Calculated properties

GdFeO3-type BiNiO3 / GGA-PBEsol / volume 11.0 Å³/atom
Ca2Pd5Au2In (space group #127) / r²SCAN / volume 19.0 Å³/atom
TiPtCu2 (space group #25) / r²SCAN / volume 13.7 Å³/atom
NaSrHfNbO6 (space group #216), +3% biaxial strain in the (001) plane / GGA-PBEsol / volume 13.7 Å³/atom
Sc5ZnSn3 (space group #193) / r²SCAN / volume 21.9 Å³/atom
rock-salt GaN (space group Fm-3m) / r²SCAN / volume 9.4 Å³/atom; vs observed: GaN (P63mc): volume = 11.52 Å³/atom (diffraction)
PdAuZn (space group #107) / DFT-LDA / volume 14.5 Å³/atom
Zr3As4 (space group #220), -2.4% uniaxial strain along [001] / r²SCAN / volume 19.2 Å³/atom
SrTi4O8 (space group P-1) / r2SCAN+U / volume 14.3 Å³/atom
HfRh3 (space group Pm-3m) / revPBE / volume 15.6 Å³/atom; vs observed: volume = 14.96 Å³/atom (diffraction)
Co3RhIr2 (space group #11) / r²SCAN / volume 12.8 Å³/atom
CaCrF5 (space group Immm) / SevenNet-0 (machine-learned potential) / volume 15.3 Å³/atom; vs observed: CaCrF5 (C2/c): volume = 14.11 Å³/atom (diffraction)
MgPd3Au2 (space group #164) / r2SCAN+rVV10 / volume 15.8 Å³/atom
C14H16CuF6N8O6S2 (space group #2) / r2SCAN+rVV10 / volume 10.3 Å³/atom
Ag2CuSbS4 (space group I-4) / r²SCAN / volume 22.4 Å³/atom
MgScAlSe4 (space group #62) / r²SCAN / volume 24.0 Å³/atom
Nb3Al (space group P63/mmc) / r²SCAN / volume 17.6 Å³/atom
BaPd3Sn2 (space group #183) / r²SCAN / volume 22.6 Å³/atom
Ca3N2 (space group #164), -2.4% biaxial strain in the (10-10) plane / HSE / volume 17.0 Å³/atom
CsLiCdS2 (space group #119) / TM / volume 25.0 Å³/atom
LaO2 (space group #71) / PET-MAD-S 1.6 (machine-learned potential) / volume 16.4 Å³/atom
NaGe3O (space group #166) / r2SCAN+rVV10 / volume 18.9 Å³/atom
Hf4AsN2S (space group #187) / r2SCAN+SOC / volume 14.8 Å³/atom
TiNb2 (space group #63) / r²SCAN / volume 17.7 Å³/atom
TiFeN (space group #129), spins parallel / r²SCAN (remark: doubtful) / volume 10.5 Å³/atom
BaLuP2O8 (space group P-3m1), +2% biaxial strain in the (0001) plane / HSE / volume 16.2 Å³/atom
Mg2SSe (space group #115) / mBEEF / volume 24.3 Å³/atom
La2Pt2Pd4B (space group I4/mmm), -1% biaxial strain in the (001) plane / r²SCAN / volume 17.4 Å³/atom
SrYb(OH)2Br2 (space group #156) / r²SCAN / volume 18.7 Å³/atom
Li2HgGeS2Se2 (space group Fmm2) / HSE / volume 22.9 Å³/atom
CsRbCo2Cl6 (space group C2/c) / r2SCAN+U+rVV10 / volume 33.3 Å³/atom
CsSrSb (space group #129) / HSE / volume 48.5 Å³/atom